{"formula": "CdS", "sg": "No. 156", "observed": "CdS (wurtzite, zincblende): density 4.82 g/cm³ (300 K)", "xc": "PBEsol", "a [Å]": 4.126, "c lattice constant [Å]": 33.66, "mass per unit volume [g/cm³]": 4.835, "mean nearest-neighbor separation [Å]": 2.526, "shortest Cd–X distance (X any atom) [Å]": 2.525}
{"formula": "PdNiAu6", "sg": "No. 139", "case": "biaxially strained by +1% in the (001) plane", "xc": "r2SCAN", "a [Å]": 4.141, "c lattice constant [Å]": 15.31, "mass per unit volume [g/cm³]": 17.04, "mean nearest-neighbor separation [Å]": 2.776, "minimum distance from Au to its nearest neighbors [Å]": 2.733, "distance from gold to the furthest atom in its first coordination sphere [Å]": 2.928}
{"formula": "Sc2GeS", "sg": "No. 166", "xc": "r2SCAN", "a [Å]": 3.780, "c lattice constant [Å]": 18.88, "mass per unit volume [g/cm³]": 4.148, "mean nearest-neighbor separation [Å]": 2.690}
{"formula": "Be2C", "sg": "No. 225", "observed": "a = 4.34 Å (CaF2 type)", "xc": "PBEsol", "a [Å]": 4.316}
{"formula": "Ru2Ni", "sg": "No. 164", "case": "biaxially strained by +1.6% in the (0001) plane", "xc": "r2SCAN", "a [Å]": 2.684, "c lattice constant [Å]": 6.267, "mass per unit volume [g/cm³]": 11.07, "mean nearest-neighbor separation [Å]": 2.599, "minimum distance from Ru to its nearest neighbors [Å]": 2.596, "distance from ruthenium to the furthest atom in its first coordination sphere [Å]": 2.684}
{"formula": "ordered Hf0.25Zr0.25Ti0.5N", "sg": "No. 99", "case": "niobium incorporated on the titanium sublattice (site 2 of 2), sublattice concentration 1/8", "xc": "r2SCAN", "a [Å]": 3.134, "c lattice constant [Å]": 8.855, "average distance from the dopant site to its 6 nearest neighbors [Å]": 2.255, "relative change in mean atomic volume [%]": 0.622}
{"formula": "In4PAsSb2", "sg": "Pmm2", "case": "at 3 GPa", "xc": "r2SCAN", "a [Å]": 4.374, "unit-cell parameter b [Å]": 4.375, "c lattice constant [Å]": 12.30, "mass per unit volume [g/cm³]": 5.707, "mean nearest-neighbor separation [Å]": 2.652, "minimum distance from In to its nearest neighbors [Å]": 2.569}
{"formula": "ZnSO4·7H2O", "sg": "P212121", "xc": "r²SCAN+D3", "a [Å]": 6.667, "unit-cell parameter b [Å]": 11.739, "c lattice constant [Å]": 11.873}
{"formula": "MnPt5", "sg": "No. 65", "case": "biaxially strained by -2% in the (010) plane", "xc": "r2SCAN", "a [Å]": 3.825, "unit-cell parameter b [Å]": 12.14, "c lattice constant [Å]": 3.839, "mass per unit volume [g/cm³]": 19.19, "mean nearest-neighbor separation [Å]": 2.711, "minimum distance from Mn to its nearest neighbors [Å]": 2.710}
{"formula": "La3TiAl2O9", "sg": "No. 164", "case": "at a pressure of 6 GPa", "xc": "r2SCAN", "a [Å]": 5.366, "c lattice constant [Å]": 6.625, "mass per unit volume [g/cm³]": 6.660, "mean nearest-neighbor separation [Å]": 2.036, "minimum distance from O to its nearest neighbors [Å]": 1.861, "distance from oxygen to the furthest atom in its first coordination sphere [Å]": 1.968}
{"formula": "Rb2LiRhBr6", "sg": "No. 164", "xc": "r2SCAN", "a [Å]": 7.380, "c lattice constant [Å]": 6.430, "mass per unit volume [g/cm³]": 4.162, "mean nearest-neighbor separation [Å]": 2.746, "minimum distance from Rb to its nearest neighbors [Å]": 3.607, "distance from rubidium to the furthest atom in its first coordination sphere [Å]": 3.692}
{"formula": "Nb3CN2", "sg": "No. 187", "case": "fluorine incorporated on the nitrogen sublattice (site 2 of 3), sublattice concentration 1/16", "xc": "r2SCAN", "a [Å]": 2.987, "c lattice constant [Å]": 17.29, "average distance from the dopant site to its 6 nearest neighbors [Å]": 2.327, "relative change in mean atomic volume [%]": 0.644}
{"formula": "half-Heusler TiCoSb", "observed": "a = 5.872 Å (MgAgAs type (half-Heusler))", "xc": "r²SCAN+D4", "a [Å]": 5.838}
{"formula": "AlN", "sg": "No. 136", "case": "gallium incorporated on the aluminum sublattice, sublattice concentration 1/32", "xc": "HSE06", "a [Å]": 5.287, "c lattice constant [Å]": 3.100, "average distance from the dopant site to its 4 nearest neighbors [Å]": 1.940, "relative change in mean atomic volume [%]": 0.312}
{"formula": "orthorhombic NiGe", "sg": "Pnma", "case": "-3% biaxial strain in the (001) plane", "observed": "NiGe (Pnma): a = 5.381, b = 3.428, c = 5.811 Å (diffraction, on the paper's own axes)", "xc": "r2SCAN", "a [Å]": 5.127, "unit-cell parameter b [Å]": 3.360, "c lattice constant [Å]": 6.028, "mass per unit volume [g/cm³]": 8.401, "mean nearest-neighbor separation [Å]": 2.314, "minimum distance from Ni to its nearest neighbors [Å]": 2.314}
{"formula": "Ru2CuPtO8", "sg": "No. 71", "case": "biaxially strained by -0.5% in the (100) plane", "xc": "r2SCAN", "a [Å]": 6.258, "unit-cell parameter b [Å]": 6.242, "c lattice constant [Å]": 6.352, "mass per unit volume [g/cm³]": 7.880, "mean nearest-neighbor separation [Å]": 1.914, "minimum distance from O to its nearest neighbors [Å]": 1.865}
{"formula": "Ni2CuAl", "sg": "No. 119", "case": "cobalt incorporated on the nickel sublattice (site 1 of 2), sublattice concentration 1/16", "xc": "PBEsol", "a [Å]": 3.563, "c lattice constant [Å]": 7.087, "average distance from the dopant site to its 12 nearest neighbors [Å]": 2.510, "relative change in mean atomic volume [%]": -0.067}
{"formula": "CaSc2Zn9", "sg": "No. 12", "xc": "r2SCAN", "a [Å]": 9.135, "unit-cell parameter b [Å]": 5.274, "c lattice constant [Å]": 8.887}
{"formula": "cubic Na2WO4", "observed": "a = 9.13 Å (298 K, diffraction)", "xc": "PBE+U", "a [Å]": 9.251}
{"formula": "AlB2-type ScB2", "observed": "a = 3.146, c = 3.517 Å (AlB2 type)", "xc": "revTPSS", "a [Å]": 3.132, "c lattice constant [Å]": 3.493}
{"formula": "Rb2Zn3(SeO3)4", "sg": "P21/c", "xc": "rVV10", "a [Å]": 14.433, "unit-cell parameter b [Å]": 6.933, "c lattice constant [Å]": 14.738, "angle β between lattice vectors a and c [degrees]": 93.64}
{"formula": "Ge", "observed": "a = 5.658 Å (diamond cubic, literature value)", "xc": "LDA", "a [Å]": 5.622}
{"formula": "Ti2GaC", "sg": "R3m", "xc": "r2SCAN", "a [Å]": 3.059, "c lattice constant [Å]": 20.19, "mass per unit volume [g/cm³]": 5.404, "mean nearest-neighbor separation [Å]": 2.284}
{"formula": "rock-salt AgBr", "sg": "Fm-3m", "observed": "a = 5.76 Å", "xc": "HSE06", "a [Å]": 5.836}
{"formula": "Ag2H2F5", "sg": "Immm", "xc": "r2SCAN", "a [Å]": 3.481, "unit-cell parameter b [Å]": 4.918, "c lattice constant [Å]": 14.00, "mass per unit volume [g/cm³]": 4.334, "mean nearest-neighbor separation [Å]": 1.491, "shortest interatomic distance [Å]": 1.011}
{"formula": "Mg2HgZn3Te6", "sg": "No. 156", "xc": "HSE06", "a [Å]": 4.467, "c lattice constant [Å]": 21.95}
{"formula": "Rb2CrH5", "sg": "No. 123", "xc": "HSE06", "remark": "not the ground state", "a [Å]": 6.293, "c lattice constant [Å]": 3.675, "mass per unit volume [g/cm³]": 2.601, "mean nearest-neighbor separation [Å]": 2.047, "average distance d_avg from Rb to the 10 nearest atoms [Å]": 2.970}
{"formula": "K3CdB5O10", "sg": "No. 14", "xc": "RPBE", "remark": "it relaxed far from the starting structure", "a [Å]": 8.075, "unit-cell parameter b [Å]": 20.062, "c lattice constant [Å]": 8.702, "angle β between lattice vectors a and c [degrees]": 120.95}
{"formula": "Ni5GaP", "sg": "P4/mmm", "xc": "r2SCAN", "a [Å]": 3.576, "c lattice constant [Å]": 6.159, "mass per unit volume [g/cm³]": 8.310, "mean nearest-neighbor separation [Å]": 2.301, "minimum distance from P to its nearest neighbors [Å]": 2.213, "distance from phosphorus to the furthest atom in its first coordination sphere [Å]": 2.213}
{"formula": "ordered Zr0.5Ti0.5Te2", "sg": "No. 10", "observed": "c = 6.55 Å (X-ray diffraction, on the paper's own axes)", "xc": "r²SCAN+D3(BJ)", "a [Å]": 6.596, "unit-cell parameter b [Å]": 3.888, "c lattice constant [Å]": 6.738, "mass per unit volume [g/cm³]": 6.242, "mean nearest-neighbor separation [Å]": 2.806, "lattice parameter β (conventional cell) [degrees]": 90.00}
{"formula": "ordered In0.5Al0.5P0.5As0.5", "sg": "No. 25", "case": "biaxially strained by +1% in the (001) plane", "xc": "r2SCAN", "a [Å]": 4.111, "unit-cell parameter b [Å]": 4.139, "c lattice constant [Å]": 5.731, "mass per unit volume [g/cm³]": 4.218, "mean nearest-neighbor separation [Å]": 2.463, "minimum distance from P to its nearest neighbors [Å]": 2.412}
{"formula": "C14 Laves phase TaFe2", "observed": "a = 4.825, c = 7.875 Å (C14)", "xc": "MS2", "a [Å]": 4.758, "c lattice constant [Å]": 7.810}